Computed values

ordered Zn2Se0.5S0.5Po in I-4, uniaxially strained by +3% along [110], zero transverse strain
functional: DFT-HSE06
remark: without LO-TO splitting
top zone-centre optical mode: 262 1/cm

AlN in F-43m
functional: a calculation of effective masses (r2SCAN on HSE06's structure, without spin-orbit coupling)
minimum splitting between the top two valence bands near the VBM: 0.00 eV
hole effective mass in the lightest direction: 1.38 m_e
hole effective mass in the heaviest direction: 1.38 m_e
magnitude of the exchange splitting of the valence band edge: 0.00 eV
vertical energy spacing from the valence band edge to the next band below: 0.00 eV

ZnIrSc2 in P4/mmm
functional: DFT-r2SCAN
g(E_F): 0.54 per eV per atom

Cu2Ba in P6/mmm
functional: DFT-HSE06
Debye temperature (elastic): 200.2 K

YI3 in R-3, electrons
functional: r2SCAN+SOC
thermopower at 300 K for a doping level of 1e+18 cm⁻³: -706 μV/K
thermopower at 300 K for a doping level of 1e+19 cm⁻³: -508 μV/K
thermopower at 300 K for a doping level of 1e+20 cm⁻³: -310 μV/K
thermopower at 300 K for a doping level of 1e+21 cm⁻³: -118 μV/K

TaNiLaSrO6 in Pc
functional: r2SCAN+U
bulk modulus B_0: 160 GPa

Cd3STe2 in Imm2
functional: DFT-r2SCAN
formation enthalpy: -0.6 eV atom⁻¹

ReOs3O8 in Immm
functional: DFT-r2SCAN
highest magnetic moment on any atom: 1.01 Bohr magnetons
net magnetization: 0.09 T
magnitude of the spin polarization at the Fermi level: 25 %

half-Heusler SnInLi
functional: the RPA on a second structure type (on r2SCAN's orbitals)
relative energy ΔE of the ZrBeSi structure type (RPA): 75 meV/atom
abs(ΔE_RPA) vs. the ZrBeSi-type phase: 75 meV/atom

CrAsS2 in C2/m
functional: r2SCAN+rVV10
remark: doubtful: it includes the strain energy of another functional's geometry
formation enthalpy: -0.6 eV atom⁻¹

Ni7W6 in R-3m, +0.5% equibiaxial strain in (0001)
functional: WC
calculated VBM–CBM gap: 0.0 eV

Ti2CrTe2 in I4/mmm
functional: DFT-r2SCAN
formation enthalpy: -0.4 eV atom⁻¹

Ge2Cu3ZnO6 in P4mm, lattice fixed to that of Ge2Sn3ZnO6
functional: rev-vdW-DF2
remark: doubtful
maximum site-projected spin moment: 0.150 Bohr magnetons

In2SiTe in I-42d
functional: r2SCAN+rVV10
rms vibrational amplitude of indium in the c direction at 298 K: 0.125 angstrom
rms displacement of In perpendicular to c at 298 K: 0.127 angstrom
rms vibrational amplitude of silicon in the c direction at 298 K: 0.112 angstrom
rms displacement of Si perpendicular to c at 298 K: 0.118 angstrom
rms vibrational amplitude of tellurium in the c direction at 298 K: 0.115 angstrom
rms displacement of Te perpendicular to c at 298 K: 0.113 angstrom

glassy Se0.49Ge0.28S0.23
functional: r2SCAN with HSE06's shift
remark: a learned potential made the glass; this method failed a lab check: Tauc gap, between like materials
calculated Tauc-plot optical bandgap: 1.828 eV

Cu2Y7Te2 in Imm2
functional: DFT-r2SCAN
total DOS at the Fermi energy calculated with SOC: 0.64 per eV per atom

Ca2HfZrO6 in P21/c, Hf vacancy, in the growth that favours it most
functional: r2SCAN with HSE06 band edges
defect formation energy of the +4 charge state for E_F at the valence band edge: 2.42 eV
defect formation energy of the +3 charge state for E_F at the valence band edge: 2.75 eV
defect formation energy of the +1 charge state for E_F at the valence band edge: 5.74 eV
defect formation energy of the 0 charge state for E_F at the valence band edge: 7.23 eV
defect formation energy of the -1 charge state for E_F at the valence band edge: 9.48 eV
defect formation energy of the -2 charge state for E_F at the valence band edge: 11.24 eV

Ir7Sc4Ge6 in Im-3m
functional: DFT-r2SCAN
cell volume per atom: 16 A^3/atom

CuTiLa2As2O2 in P-4m2
functional: DFT-r2SCAN
remark: metallic, and in good metals electrons carry most of the heat
K/G: 1.89
longitudinal sound velocity: 4.81 km s⁻¹
shear wave velocity: 2.68 km s⁻¹
Debye-averaged speed of sound: 2.98 km s⁻¹
Debye temperature (Θ_D): 333 K
minimum lattice thermal conductivity: 0.80 W/(m·K)

In5Pd4Fe in P4/mmm
functional: BEEF-vdW
cell volume per atom: 18 A^3/atom

β-TeO2 in Pbca, at 8 GPa
functional: mBJ
calculated VBM–CBM gap: 3.1 eV
lab value: TeO2 (Pbca) at ambient pressure: optical gap 3.7 eV (optical absorption)

CdSiAsP in Cc, temp. 600 K
functional: DFT-r2SCAN
lattice thermal conductivity κ_L: 4.4 W/(m·K)
lattice contribution to thermal conductivity in the isotopically pure limit: 4.4 W/(m·K)
lattice thermal conductivity at a crystallite size of 100 nm: 1.9 W/(m·K)
thermal diffusivity α (lattice only): 2.5 mm²/s
constant-volume heat capacity: 1.78 MJ/(m³ K)
heat-capacity-weighted relative anharmonic linewidth (% of phonon frequency): 2.1

Pt9CrTa2 in P4/mmm
functional: DFT-r2SCAN
main component V_zz of the EFG tensor at Ta: -1.91 ×10²¹ V/m²
(V_xx − V_yy)/V_zz at the Ta site: 0.00
modulus of the tantalum nuclear quadrupole coupling e²Qq/h: 146 MHz
maximum tantalum nuclear quadrupole resonance (NQR) frequency: 31.3 MHz
main component V_zz of the EFG tensor at Cr: -2.46 ×10²¹ V/m²
(V_xx − V_yy)/V_zz at the Cr site: 0.00

Sc5PTe5 in C2/m
functional: r2SCAN+rVV10
small-sphere absorption in water over the 400–700 nm range: 11 μm²/μm³
small-sphere absorption in water over the 700–1350 nm range: 6.9 μm²/μm³

ordered Hf0.5Ti0.5Se2 in C2/m, lattice fixed to that of HfSnSe4
functional: r2SCAN+rVV10
avg. NN distance r_NN: 2.625 angstrom
Ti-site bond length averaged over the 6 nearest neighbours: 2.614 angstrom

Pa2FePbO8 in I-4
functional: DFT-r2SCAN
total DOS at the Fermi energy calculated with SOC: 0.25 per eV per atom

NiSb2F12 in P-1
functional: DFT-HSE06
calculated lowest direct bandgap: 5.84 eV
calculated SOC-corrected band gap: 5.83 eV

(001) BiS2 surface in C2/m, terminated by S over S and Bi, from the bulk band edges
functional: r2SCAN+rVV10
CBM depth below vacuum: 4.6 eV

Co2N in Pnnm
functional: DFT-r2SCAN
modulus of the nitrogen nuclear quadrupole coupling e²Qq/h: 0.297 MHz
maximum nitrogen nuclear quadrupole resonance (NQR) frequency: 0.250 MHz

Y2H2Br3Cl in P3m1
functional: r2SCAN+rVV10
main component V_zz of the EFG tensor at Cl: 0.18 ×10²¹ V/m²
(V_xx − V_yy)/V_zz at the Cl site: 0.00
modulus of the chlorine nuclear quadrupole coupling e²Qq/h: 0.355 MHz
maximum chlorine nuclear quadrupole resonance (NQR) frequency: 0.177 MHz

Ga6Au2Ba in P4/mmm
functional: DFT-r2SCAN
spectral extent of optical hyperbolicity: 0.31 eV
mean ε2 over 800–2500 nm (interband only, no Drude term): 62

AlLu4N3 in P6_3/mmc
functional: r2SCAN+rVV10
rigidity modulus: 104 GPa
E-modulus: 248 GPa